Computed values

| compound | symmetry | case | experimental value | functional | remark | result |
|---|---|---|---|---|---|---|
| rhombohedral molybdenum diselenide | R3m | - | - | HSE06+D3 | - | magnetic moment per atom 0.00 μ_B/atom |
| tetragonal NiBe7C2 | I4/mmm | - | - | r2SCAN meta-GGA | - | shear modulus 185 GPa; Young's modulus E 417 GPa |
| hexagonal Sc2Fe3Co | P6_3/mmc | - | - | r2SCAN meta-GGA | - | magnetic moment per atom 1.15 μ_B/atom |
| triclinic Sc5Nb5Si8 | P-1 | - | - | GGA-PBE | - | crystallographic density Dx 4.91 g/cm³; decomposition energy (negative if stable) 19 meV atom⁻¹; E_coh 5.92 eV atom⁻¹; electronic density of states at the Fermi level N(EF) 0.59 per eV per atom |
| trigonal CaBe2As2 | P-3m1 | - | a = 3.876 Å (Guinier powder X-ray diffraction) | GGA-PBEsol | - | lattice parameter a 3.851 Å; c lattice constant 6.735 Å; crystallographic density Dx 3.991 g/cm³; average nearest-neighbour interatomic distance 2.435 Å |
| trigonal Al2BP3 | P3m1 | ε_biax = -0.8% in the (0001) plane | - | PET-OMat-S (machine-learned potential) | - | strain energy 1.348 meV atom⁻¹; mean biaxial stress (tension positive) -1.534 GPa |
| rhombohedral NaYTe2 | R-3m | - | - | HSE06 hybrid DFT | - | heat of formation -1.55 eV atom⁻¹ |
| MnAu2 | Pnma | double counting: fixed, kelvin: 600 | - | PBEsol+DMFT at 600 K with a fixed double counting, paramagnetic | - | calculated paramagnetic-phase band gap from dynamical mean-field theory 0.0 eV; maximum persistent local moment μ_loc (one Cartesian component, paramagnetic DMFT) 3.9 Bohr magnetons; max. local √⟨m_z²⟩ (DMFT) 4.01 Bohr magnetons |
| monoclinic CoWCl5 | C2/m | - | - | r2SCAN+U | - | volume per atom 24.4 A^3/atom |
| monoclinic CaLu2Ag2S5 | C2/m | - | - | r2SCAN meta-GGA | - | volume per atom 21.1 A^3/atom |
| rhombohedral Cs2SF6 | R3m | - | - | r2SCAN+rVV10 | - | magnetic moment per atom 0.00 μ_B/atom |
| antiperovskite MgCNi3 | - | ε_biax = +1% in the (001) plane | - | GGA-PBEsol | - | ρ × λ parallel to the c axis 11.60 10⁻¹⁶ Ω m²; strain energy 2.532 meV atom⁻¹; mean biaxial stress (tension positive) 3.733 GPa |
| orthorhombic RbBi2CuTe4 | Cmcm | - | - | a learned potential, which relaxed it where DFT didn't | - | equilibrium volume predicted by a machine-learned interatomic potential 33.17 A^3/atom; E_form (relaxed and evaluated with an ML potential) -0.361 eV atom⁻¹; energy above hull (E_hull) from relaxation with only a machine learning interatomic potential 33 meV atom⁻¹ |
| hexagonal EuBe3O4 | P-62c | - | - | r2SCAN meta-GGA | - | largest site-resolved magnetic moment 6.77 Bohr magnetons; magnetization 1.01 T; energy of the lowest non-ferromagnetic order relative to the ferromagnetic state 2 meV per magnetic atom |
| orthorhombic BaSr2 | Immm | - | - | isotropic Eliashberg theory in PBEsol | - | isotropic Eliashberg Tc 0.0 K |
| rhombohedral SrHgO2 | R-3m | - | SrHgO2 (P3221): volume = 20.14 Å³/atom (diffraction) | vdW-DF-C09 | - | volume per atom 19.5 A^3/atom |
| BaSrCr4O8 | Immm | - | - | r2SCAN meta-GGA | - | magnetic moment per atom 0.00 μ_B/atom |
| tetragonal CoSbO4 | I4_1md | double counting: following, kelvin: 600 | - | PBEsol+DMFT at 600 K, paramagnetic | - | calculated paramagnetic-phase band gap from dynamical mean-field theory 2.0 eV; maximum persistent local moment μ_loc (one Cartesian component, paramagnetic DMFT) 3.7 Bohr magnetons; max. local √⟨m_z²⟩ (DMFT) 3.75 Bohr magnetons |
| monoclinic K9Mg8Sb7O30 | Cm | - | - | r2SCAN+rVV10 | - | calculated minimum direct band gap 2.95 eV |
| CsCl-type ScAg | - | - | - | GGA-PBEsol | without LO-TO splitting | ω_max(Γ) 168 cm^-1 |
| orthorhombic PbPd3O6 | Cmmm | - | - | PBEsol+DMFT at 600 K, paramagnetic | - | DFT+DMFT mass enhancement factor 1.3; Sommerfeld constant per formula unit calculated within DMFT 19.7 mJ/(mol K²); max. local √⟨m_z²⟩ (DMFT) 1.19 Bohr magnetons; maximum persistent local moment μ_loc (one Cartesian component, paramagnetic DMFT) 0.3 Bohr magnetons; calculated paramagnetic-phase band gap from dynamical mean-field theory 0.0 eV |
| Na3Li2Ge2S5 | P-1 | gap: HSE06, wavelength: 589, thickness: 500 | - | r2SCAN meta-GGA | - | calculated Kane energy parameter of the lowest vertical band-to-band transition 1.09 eV |
| rhombohedral In2TeSe | R3m | - | - | r2SCAN meta-GGA | - | magnetic moment per atom 0.00 μ_B/atom |
| orthorhombic PbMoSe3 | Pma2 | - | - | r2SCAN+rVV10 | - | crystallographic density Dx 7.43 g/cm³; decomposition energy (negative if stable) 44 meV atom⁻¹; E_coh 4.12 eV atom⁻¹ |
| tetragonal Cd2SiS4 | P-42m | - | - | r2SCAN meta-GGA | - | heat of formation -0.77 eV atom⁻¹ |
| orthorhombic SrTi2O5 | Pmmn | - | SrTi2O5 (Cmm2): volume = 24.65 Å³/atom (diffraction) | r2SCAN meta-GGA | - | volume per atom 13.7 A^3/atom |
| La4Mn3O12 | P-1 | - | - | r2SCAN meta-GGA | - | calculated minimum direct band gap 0.72 eV |
| W | Im-3m | - | shear modulus = 160.6 GPa (293 K), Young's modulus = 390 GPa (fiber), C11 = 523.3 GPa (single crystal, 300 K, adiabatic), C12 = 206 GPa (single crystal) | GGA-PBEsol | - | average DOS within approximately ±0.2 eV of the Fermi level 0.462 states/eV per atom; avg. Fermi velocity vF 8.221 10⁵ m/s; G_VRH 157.7 GPa; Young's modulus (Voigt–Reuss–Hill average) 407.4 GPa; single-crystal elastic constant C11 548.6 GPa; single-crystal elastic constant C12 213.8 GPa |
| trigonal ZrMoCN | P3m1 | - | - | MACE-MPA-0 (machine-learned potential) | - | G_VRH 99.86 GPa; Young's modulus (Voigt–Reuss–Hill average) 262.5 GPa; single-crystal elastic constant C11 350.5 GPa; single-crystal elastic constant C12 138.6 GPa; single-crystal elastic constant C13 169.3 GPa; single-crystal elastic constant C33 505.7 GPa |
| Li2O | Fm-3m | - | - | DFT-LDA | - | longitudinal acoustic velocity (polycrystalline average) 9.582 km s⁻¹; transverse sound velocity vt of the polycrystalline aggregate 6.036 km s⁻¹; Debye temperature from elastic wave velocities 1006 K |
| CeZn6Al3 | Cmcm | - | - | r2SCAN meta-GGA | the magnetic order is undecided | largest site-resolved magnetic moment 0.91 Bohr magnetons; magnetization 0.00 T; spin polarization ratio at the Fermi energy (absolute value) 0.0 %; energy of the lowest non-ferromagnetic order relative to the ferromagnetic state -1 meV per magnetic atom |
| rock-salt tantalum monocarbide | Fm-3m | - | - | WC | - | calculated band gap 0.00 eV |